| Formula | Symmetry | Case | Theory | Remark | Result | experiment |
|---|---|---|---|---|---|---|
| MgAuZn4 | F-43m, no. 216 | - | r²SCAN | - | plasma frequency 5.74 eV; rms Fermi velocity 7.07 ×10⁵ m/s; resistivity times mean free path 12.0 ×10⁻¹⁶ Ω m² | - |
| CuTaO3 | C2/m, no. 12 | - | the RPA on a reaction (on r²SCAN's orbitals, with some energies from r²SCAN) | from its rivals | mean voltage with Li down to 0.05 V by the RPA 1.09 V | - |
| La3NiSn7 | Amm2 | - | r²SCAN | - | plasma frequency 3.06 eV; rms Fermi velocity 4.87 ×10⁵ m/s; resistivity times mean free path 28.9 ×10⁻¹⁶ Ω m²; lowest plasma frequency 2.10 eV; highest plasma frequency 3.72 eV; resistivity times mean free path along best axis 20.9 ×10⁻¹⁶ Ω m² | - |
| IrWO6 | P21/c, no. 14 | - | r²SCAN | - | states at the Fermi level per eV per atom of its element (Ir 5d) 0.44; states at the Fermi level per eV per atom of its element (W 5d) 0.036; states at the Fermi level per eV per atom of its element (O 2p) 0.12 | - |
| Zr2V3Rh | R-3m, no. 166 | - | r²SCAN | metallic, and in good metals electrons carry most of the heat | bulk over shear modulus 2.78; longitudinal sound speed 5.90 km/s; transverse sound speed 2.91 km/s; mean sound speed 3.27 km/s; Debye temperature 382 K; minimum lattice thermal conductivity 1.0 W/(m K) | - |
| zinc-blende InP | F-43m | C on P's site next to Se on P's site | r²SCAN | - | lowest energy found relative to the nearest pair (charge 0, 5.91 Å apart) 0.09 eV | - |
| AlPS4 | P222 | - | r²SCAN+D3(BJ) | - | calculated band gap 2.94 eV | - |
| BaSr3S4 | P4/mmm | (001) surface, ending in SrS over SrS and SrS, from the bulk band edges | HSE | - | surface electron affinity 1.94 eV | - |
| RbMn2Cl5 | Cmcm, no. 63 | - | r²SCAN+U+rVV10 | without LO-TO splitting | top optical phonon 284 cm-1 | - |
| dolomite-type MgSn(BO3)2 | - | Sn on the Mg site | r²SCAN with HSE06 band edges | further charges may be stable | zero phonon line (hole capture at charge 0) 3.96 eV; relaxation energy (hole capture at charge 0) 1.23 eV; mean phonon energy (hole capture at charge 0) 73 meV; lower bound on the Huang Rhys factor (hole capture at charge 0) 16.8; classical barrier to nonradiative capture (hole capture at charge 0) 1.51 eV; emission peak if radiative (hole capture at charge 0) 2.73 eV | - |
| wurtzite BP | P63mc | at 300 K | r²SCAN | - | median free path (heat carriers) 630 nm; median speed (heat carriers) 6.6 km/s; median lifetime (heat carriers) 90 ps | - |
| A15 Mo3Sn | - | - | r²SCAN | - | elastic constant (C11) 419 GPa; elastic constant (C12) 136 GPa; elastic constant (C44) 94.2 GPa | - |
| BaCaMgP2 | P3m1, no. 156 | - | r²SCAN | - | density 3.11 g/cm³; energy above competing phases 58 meV/atom; cohesive energy 3.73 eV/atom | - |
| Si4C3Ge | Pmm2, no. 25 | - | DFT-LDA | - | density of states within about 0.2 eV of the Fermi level 0.105 states/eV per atom | - |
| ScSi on Si(001), with segregated Sb | - | - | r²SCAN with HSE06 band edges | this method failed its lab check | electron barrier 0.23 eV; hole barrier 0.89 eV | - |
| MgRh6Zn5 | Immm, no. 71 | - | r²SCAN | - | mean Bader basin volume (Mg) 4.9 Å³; mean Bader basin volume (Rh) 17.3 Å³; mean Bader basin volume (Zn) 10.7 Å³ | - |
| ordered Si0.2Ge0.8 | R-3m, no. 166 | under biaxial strain of -2% in the (11-20) plane | r²SCAN | - | energy relative to the unstrained cell 11.29 meV/atom; mean in-plane stress, positive in tension -3.790 GPa | - |
| Mn2RhIr9 | P4/mmm | - | r²SCAN with spin–orbit coupling | - | orbital moments (spins along c, Mn) 0.075 μB; orbital moments (spins along a, Mn) 0.090 μB | - |
| Fe2(OH)3Cl | C2/m, no. 12 | - | r²SCAN+U shifted to the HSE06 gap | - | refractive index at 589 nm (along b) 1.76; refractive index at 589 nm (at 54° from c) 1.77; refractive index at 589 nm (at 25° from a) 1.79 | - |
| FeIrGa | P-62m | - | r²SCAN | - | magnetisation 0.95 T; spin polarisation at Fermi level -23 % | - |
| KGeO(PO4) | Pna21, no. 33 | Tm incorporated on the K sublattice, site at 0.12 0.78 0.25, multiplicity 4, Wyckoff letter a | r²SCAN with HSE06 band edges | further charges may be stable | zero phonon line (hole capture at charge 0) 3.51 eV; relaxation energy (hole capture at charge 0) 1.53 eV; mean phonon energy (hole capture at charge 0) 64 meV; lower bound on the Huang Rhys factor (hole capture at charge 0) 23.9; classical barrier to nonradiative capture (hole capture at charge 0) 0.64 eV; emission peak if radiative (hole capture at charge 0) 1.98 eV | - |
| LaRh2Zn4 | P42/mnm, no. 136 | - | r²SCAN | - | elastic constant (C11) 129 GPa; elastic constant (C12) 95.5 GPa; elastic constant (C13) 106 GPa; elastic constant (C33) 147 GPa; elastic constant (C44) 30.2 GPa; elastic constant (C66) 40.2 GPa | - |
| SrSnS2 | Cm | - | r²SCAN with spin–orbit coupling | - | valence spin splitting 45 meV; valence spin splitting coefficient α 1.3 eV Å; conduction spin splitting 55 meV; conduction spin splitting coefficient α 1.4 eV Å | - |
| Rb2KAg3As2 | R-3m, no. 166 | - | r²SCAN+rVV10 | - | quadrupole coupling size (K) 1.05 MHz; highest NQR line (K) 0.525 MHz; field gradient Vzz (Ag) -19.5 ×10²¹ V/m²; field gradient's asymmetry (Ag) 0.21; field gradient Vzz (As) 3.64 ×10²¹ V/m²; field gradient's asymmetry (As) 0.00 | - |
| ScSbV2O8 | P2, no. 3 | - | LAK | doubtful: it includes the strain energy of another functional's geometry | energy of formation -2.57 eV/atom | - |
| La2InSi2 | Pbam, no. 55 | - | r²SCAN | - | mean interband ε2 from 800 to 2500 nm 32 | - |
| Cs2W3O9(TeO3) | P63, no. 173 | - | vdW-DF2 | - | volume 17.4 Å³/atom | volume = 16.03 Å³/atom (296 K, diffraction) |
| PbCd2SSe2 | Cm, no. 8 | using the HgCd2SSe2 cell parameters | DD-RSH-CAM | - | calculated smallest direct gap 2.540 eV | - |
| ordered Mo3Ga0.5Al0.5 | Pm-3, no. 200 | - | r²SCAN | metallic, and in good metals electrons carry most of the heat | bulk over shear modulus 1.86; longitudinal sound speed 6.67 km/s; transverse sound speed 3.73 km/s; mean sound speed 4.15 km/s; Debye temperature 500 K; minimum lattice thermal conductivity 1.3 W/(m K) | - |
| amorphous SnO2 | - | As on Sn's site, mean over sites | r²SCAN | the same calculation in HSE06 failed its lab check; a learned potential made the glass | transition level above valence band (+1/0) 2.23 eV; transition level above valence band (0/-1) 1.29 eV; transition level above valence band (+1/-1) 1.78 eV | - |
| Im-3m W(110) on I-42d CuInSe2(101) | - | - | r²SCAN+rVV10 | this method failed a lab check: work of separation | work of separation 2.50 J/m² | - |
| TaVGa2 | Amm2 | +1.6% biaxial strain in the (001) plane | r²SCAN | - | lowest optical phonon at the zone centre (negative if imaginary) 73.36 cm⁻¹ | - |